Simulation summary

IrCuB (Fdd2) by r2SCAN -> shear modulus 72 GPa, modulus of elasticity in tension 193 GPa
LiSi2N3 (Cmc21) by r2SCAN -> shear modulus 132 GPa, modulus of elasticity in tension 314 GPa
Li3V2B6 (P-6m2) by r2SCAN -> shear modulus 54 GPa, modulus of elasticity in tension 133 GPa
BaLu2NiO5 (Immm) by r2SCAN -> shear modulus 80 GPa, modulus of elasticity in tension 206 GPa
TaReSi (P-62m) by r2SCAN -> shear modulus 130 GPa, modulus of elasticity in tension 337 GPa
antifluorite potassium hexachloroplatinate by r2SCAN -> shear modulus 9 GPa, modulus of elasticity in tension 24 GPa
Pb8BeMn8O11(BO3)7 (P1) by r2SCAN+U -> shear modulus 33 GPa, modulus of elasticity in tension 86 GPa
Cs2CaTa2O7 (Imm2) by r2SCAN -> shear modulus 38 GPa, modulus of elasticity in tension 94 GPa
LiMgAlF6 (P2) by r2SCAN -> shear modulus 63.5 GPa, modulus of elasticity in tension 157 GPa
AlB2-type tantalum diboride (P6/mmm) by r2SCAN -> shear modulus 205.5 GPa, modulus of elasticity in tension 507 GPa; vs expt.: shear modulus = 228 GPa (powder), Young's modulus = 550 GPa
Ag2AuIn4Sn2 (I4/mmm) by r2SCAN -> shear modulus 10.6 GPa, modulus of elasticity in tension 30.1 GPa
Rb4HgAs2 (R-3m) by r2SCAN+rVV10 -> shear modulus 6.9 GPa, modulus of elasticity in tension 18 GPa
La3V4O12 (Pmm2) by PBE -> shear modulus 84 GPa, modulus of elasticity in tension 219 GPa
Sc2Al (P63/mmc) by r2SCAN -> shear modulus 51 GPa, modulus of elasticity in tension 124 GPa
Nb2FeB2 (P4/mbm) by r2SCAN -> shear modulus 169.5 GPa, modulus of elasticity in tension 414 GPa
half-Heusler LiMgBi (F-43m) by r2SCAN+rVV10 -> shear modulus 26 GPa, modulus of elasticity in tension 62 GPa
U2Pt2In (P4/mbm), no spin by r2SCAN -> shear modulus 38 GPa, modulus of elasticity in tension 106 GPa
HfRh3B (Pm-3m) by r2SCAN -> shear modulus 111.2 GPa, modulus of elasticity in tension 289 GPa
EuNiSi3 (I4mm) by PBE -> shear modulus 62 GPa, modulus of elasticity in tension 154 GPa
VNi2Be (P4/mmm) by r2SCAN -> shear modulus 115 GPa, modulus of elasticity in tension 292 GPa
Ca2AlSi2 (P4/mbm) by r2SCAN -> shear modulus 52.1 GPa, modulus of elasticity in tension 123 GPa
Mn3Ru (Cmcm) by r2SCAN -> shear modulus 59 GPa, modulus of elasticity in tension 152 GPa
DyRuB4 (Cmmm) by PBE -> shear modulus 183.6 GPa, modulus of elasticity in tension 434 GPa
TaMnB (P-62m) by PBE -> shear modulus 197 GPa, modulus of elasticity in tension 481 GPa
B1 lead telluride by r2SCAN+rVV10 -> shear modulus 28 GPa, modulus of elasticity in tension 69 GPa; vs expt.: shear modulus = 21.1 GPa (300 K, from measured sound speeds, ultrasonic pulse-echo), Young's modulus = 54.1 GPa (300 K, ultrasonic pulse-echo)
Ta5Re3Ni4 (P4/mmm) by r2SCAN -> shear modulus 124 GPa, modulus of elasticity in tension 323 GPa
Rh2PbBi (P-6m2) by r2SCAN -> shear modulus 47 GPa, modulus of elasticity in tension 125 GPa
RbPb (I41/acd), no spin by r2SCAN+rVV10 -> shear modulus 7.8 GPa, modulus of elasticity in tension 19.5 GPa
Zr2TiNS2 (P63/mmc) by r2SCAN -> shear modulus 109 GPa, modulus of elasticity in tension 269 GPa
NaPF6 (P21/c) by r2SCAN -> shear modulus 10 GPa, modulus of elasticity in tension 24 GPa
LiBaAl2Si2 (P-3m1) by r2SCAN -> shear modulus 20 GPa, modulus of elasticity in tension 54 GPa
Sc2Bi (I4/mmm) by r2SCAN -> shear modulus 26 GPa, modulus of elasticity in tension 70 GPa